DFT results

HSE06 predicts that half-Heusler RhSbTi has a calculated electronic band gap of 1.48 eV. HSE06 gives rhombohedral As2BaRu (R-3m) a calculated electronic band gap of 0.00 eV. r²SCAN predicts that K4SrPu3O12 (Im-3m) has a calculated electronic band gap of 0.42 eV. HSE06 predicts that monoclinic Ag2Te3Zr (C2/m) has a calculated electronic band gap of 0.89 eV. r2SCAN+rVV10 predicts that alpha-Cl6W has a calculated electronic band gap of 1.85 eV. r²SCAN predicts that rhombohedral As5B2In3 (R3m) has a calculated electronic band gap of 0.00 eV. r2SCAN+rVV10 predicts that rhombohedral KPuSe2 (R-3m) has a calculated electronic band gap of 0.29 eV. HSE06 predicts that orthorhombic Al2AsGa3NP3 (C222_1) (+1% biaxial strain in the (001) plane) has a calculated electronic band gap of 1.86 eV. GW (G₀W₀@r2SCAN) gives NaCl-type OSr a calculated electronic band gap of 5.61 eV. Measurements on it find a band gap of 5.8 eV. r²SCAN gives monoclinic In3PtSr3 (C2/m) a calculated electronic band gap of 0.00 eV. B3PW91 gives tetragonal O2TeY2 (I4/mmm) a calculated electronic band gap of 2.16 eV. HSE06 gives K4UNp3S8 (R-3m) a calculated electronic band gap of 0.54 eV. HSE06 predicts that orthorhombic BaCaO6Zr2 (Imm2) has a calculated electronic band gap of 5.25 eV. PBEsol predicts that Y5Al2Bi2 (Cmce) has a calculated electronic band gap of 0.00 eV. HSE06 gives orthorhombic B4N3Sb (Amm2) (on the lattice of B4N3As) a calculated electronic band gap of 0.00 eV. HSE06 predicts that monoclinic CuS4W (P2/c) (at 4 GPa) has a calculated electronic band gap of 0.00 eV. mBJ predicts that beta-Ag8Se6Sn (on the r2SCAN structure) (remark: it relaxed far from the starting structure) has a calculated electronic band gap of 0.79 eV. Experiment gives it an optical gap of 0.83 eV (β', 295 K, absorption edge). TASK gives SnPb5Se5Te (P2/m) (at 3 GPa) a calculated electronic band gap of 0.56 eV. DD-PBE0 gives SnPtS3Se (Cm) (+3% uniaxial strain along [001], other dimensions held) a calculated electronic band gap of 1.10 eV. r²SCAN gives triclinic Na2Zn(SeO4)2·2H2O (P-1) a calculated electronic band gap of 4.10 eV. r2SCAN+rVV10 predicts that rhombohedral SbSeSn (R-3m) has a calculated electronic band gap of 0.15 eV. HISS gives BaSbAs (P21/m) a calculated electronic band gap of 0.00 eV. HSE03+SOC gives SrIr2Zn (R-3m) a calculated electronic band gap of 0.00 eV. TASK predicts that orthorhombic GeMgO4Zn (Imma) has a calculated electronic band gap of 4.02 eV. PBE predicts that CdP4 (P21/c) has a calculated electronic band gap of 0.47 eV. In the lab, it shows a band gap of 0.91 eV. HSEsol gives monoclinic MoSi2Ti2 (C2/m) (on the lattice of Ti2MoAl2) a calculated electronic band gap of 0.00 eV. HSE06 gives monoclinic Pb2S8Zr3 (C2/m) a calculated electronic band gap of 1.69 eV. vdW-DF2 predicts that hexagonal Al3NiY3Zn2 (P-62m) has a calculated electronic band gap of 0.00 eV. evGW@r2SCAN gives trigonal Pb3Se5TeZn3 (P3m1) a calculated electronic band gap of 1.03 eV. r²SCAN gives monoclinic C2N2OY6 (C2/m) a calculated electronic band gap of 0.00 eV. RS-DDH gives orthorhombic O4SiSn (Cmmm) (-1% uniaxial strain along [001]) a calculated electronic band gap of 4.87 eV. r²SCAN predicts that K4STe (R-3m) (on the lattice of Rb4STe) has a calculated electronic band gap of 2.11 eV.